DFT results

We ran r2SCAN meta-GGA on Al₂TeO₆ [Pnnm, no. 58] and found that its ΔE(VB1–VB2) is 0.35 eV.
When trigonal Se [P3₁21, no. 152] (at a temperature of 300 K) is calculated with r2SCAN+rVV10, the κ_lat (a axis) is 1.0 W/(m K), the κ_lat (b axis) is 1.0 W/(m K) and the lattice part of the thermal conductivity along c is 5.0 W/(m K). Measurements on it find a thermal conductivity of 1.31 W/(m K) (gray (trigonal), in the basal plane, 298 K) and a thermal conductivity of 4.52 W/(m K) (gray (trigonal), along c, 298 K).
We ran DFT (PBEsol) on D022 TaAl₃ and found that its V/N is 15.6 Å3/atom. As measured, TaAl3 (I4/mmm) has a volume of 15.75 Å³/atom (293 K, diffraction).
We ran PET-OMAD-S (machine-learned potential) on the (100) face of MoP₂ [Cmc2₁, no. 36] (9.4-Å-thick slab) and found that its surface energy is 2.37 J m-2.
When Ni₁₂AlSb₃ [P4/mmm, no. 123] is calculated with r2SCAN meta-GGA, the volume-normalised absorption cross-section of a small spherical particle in water over 400–700 nm is 20 μm²/μm³ and the volume-normalised absorption cross-section of a small spherical particle in water over 700–1350 nm is 3.1 μm²/μm³.
When Zr₃Fe₂Ge₄ [C2/m, no. 12] is calculated with r2SCAN meta-GGA, the 4p orbital population per Ge atom (occupied states) is 3.0 and the Ge 4p-band center vs. E_F (occupied states) is -3.76 eV.
When YRhGe₂ [R3̄m, no. 166] is calculated with r2SCAN meta-GGA, the real part of the dielectric constant at a wavelength of 633 nm is -1.7 and the imaginary dielectric function ε_2(633 nm) is 12.
When Ag₂AlGaSe₄ [I4̄, no. 82] is calculated with PET-MAD-S 1.6+D3(BJ) (machine-learned potential), the polycrystalline shear modulus in the Voigt-Reuss-Hill approximation is 17.02 GPa, the E_Hill is 46.40 GPa, the stiffness matrix element C11 is 75.05 GPa, the stiffness matrix element C12 is 50.77 GPa, the stiffness matrix element C13 is 48.78 GPa and the stiffness matrix element C33 is 63.88 GPa.
We ran PET-OMat-S (machine-learned potential) on TiMo₂Ga [P4/mmm, no. 123] and found that its frequency of the lowest Γ-point optical mode (negative values denote imaginary frequencies) is 178.7 cm⁻¹.
We ran r2SCAN meta-GGA on KAuZrS₃ [P2₁/m, no. 11] and found that its NN Au–S separation is 2.43 angstrom, its NN Zr–S separation is 2.54 angstrom and its NN K–S separation is 3.15 angstrom.
We ran r2SCAN meta-GGA on EuZrSe₃ [Pnma, no. 62] and found that its avg. Bader charge (Eu) is 1.53 e, its avg. Bader charge (Zr) is 2.03 e and its avg. Bader charge (Se) is -1.18 e.
We ran r2SCAN with HSE06 band edges on an O-site vacancy in CsBaB₃O₆ [P321, no. 150] (Wyckoff position 6g (0.09, 0.5, 0.7), chemical potential limit giving the lowest defect formation energy) (remark: further charges may be stable) and found that its formation energy ΔE_f with the Fermi level at the center of the bandgap is 2.06 eV.
We ran r2SCAN+U on Pb₂ZnMoO₆ [Imm2, no. 44] and found that its shear modulus G is 27.1 GPa and its tensile modulus is 70.8 GPa.
We ran r2SCAN with spin–orbit coupling on free carriers (electrons) in CaPdTeO₆ [P3̄1c, no. 163] (remark: The electrons are so heavy that they may hop rather than move in bands, which the calculation assumes) and found that its thermopower at 900 K for a doping level of 1e+18 cm⁻³ is -846 μV K⁻¹, its thermopower at 900 K for a doping level of 1e+19 cm⁻³ is -648 μV K⁻¹, its thermopower at 900 K for a doping level of 1e+20 cm⁻³ is -449 μV K⁻¹ and its thermopower at 900 K for a doping level of 1e+21 cm⁻³ is -248 μV K⁻¹.
When hole transport in InSbTe₃ [R3m, no. 160] is calculated with r2SCAN with spin–orbit coupling (remark: The undoped crystal's own electrons and holes change the coefficient by 10 μV/K or more up to 10¹⁹ per cm³ at 300 K, up to 10²⁰ at 600 K and up to 10²⁰ at 900 K, and the second set's often at heavier doping and lower temperature too. Those values, of which some even have their sign reversed, hang on the overlap, and on giving electrons and holes the same relaxation time. r2SCAN can close a real gap. HSE06 gives these bands a gap of 0.12 eV), the (PF/τ)_max (300 K) is 8.7 ×10¹⁰ W/(m K² s), the (PF/τ)_max (600 K) is 27 ×10¹⁰ W/(m K² s) and the (PF/τ)_max (900 K) is 50 ×10¹⁰ W/(m K² s).
We ran r2SCAN with spin–orbit coupling on MnV₂O₆ [P3̄1m, no. 162] and found that its magnetic anisotropy constant K is -0.16 MJ/m³ and its magnetocrystalline energy is -0.092 meV per magnetic atom.